- Zr5Zn (P4/mmm): MACE-MPA-0 (machine-learned potential) lowest optical phonon at the zone centre (negative if imaginary) 66.79 cm⁻¹
- Hf2Pd4ZnAl (P-3m1): DFT-r2SCAN field gradient Vzz (Hf) -16.8 ×10²¹ V/m², field gradient's asymmetry (Hf) 0.00, quadrupole coupling size (Hf) 1367 MHz, highest NQR line (Hf) 293 MHz, field gradient Vzz (Zn) 6.78 ×10²¹ V/m², field gradient's asymmetry (Zn) 0.00
- NbAs (niobium arsenide) (Pmmn): DFT-r2SCAN volume 17.4 Å³ per atom [expt.: NbAs (I41md): volume = 17.39 Å³/atom (diffraction)]
- Ba2Se3 (I4_1md): DFT-r2SCAN lowest optical phonon at the zone centre (negative if imaginary) 26.11 cm⁻¹
- ordered LiTa0.5Nb0.5O3 (Imm2): DFT-HSE06 theoretical band gap 4.19 eV
- InAlO3 (P6_3/mmc), H_i defect: DD-RSH-CAM transition level above valence band (+1/-1) 4.93 eV, transition level below conduction band (+1/-1) 0.62 eV
- Sn5PbTe6 (P-31m): DFT-PBEsol energy of formation -0.25 eV per atom
- Ti3IrCo2 (P-3m1): DFT-HSE06 theoretical band gap 0.00 eV
- LaNiSi2 (Cmmm): DFT-r2SCAN quadrupole coupling size (Ni) 8.12 MHz, highest NQR line (Ni) 4.07 MHz
- BiCrNbO6 (Cmm2), at 600 K: r2SCAN+U median free path (heat carriers) 4.9 nm, median speed (heat carriers) 2.6 km/s, median lifetime (heat carriers) 1.7 ps
- rock-salt sodium fluoride (Fm-3m): DFT-r2SCAN theoretical least direct gap 7.28 eV [expt.: band gap = 11.6 eV (NaCl structure)]
- Fm-3m Au (111)/Fm-3m PoO2 (111): r2SCAN+rVV10 (remark: this method failed a lab check: work of separation) work of separation 0.689 J/m²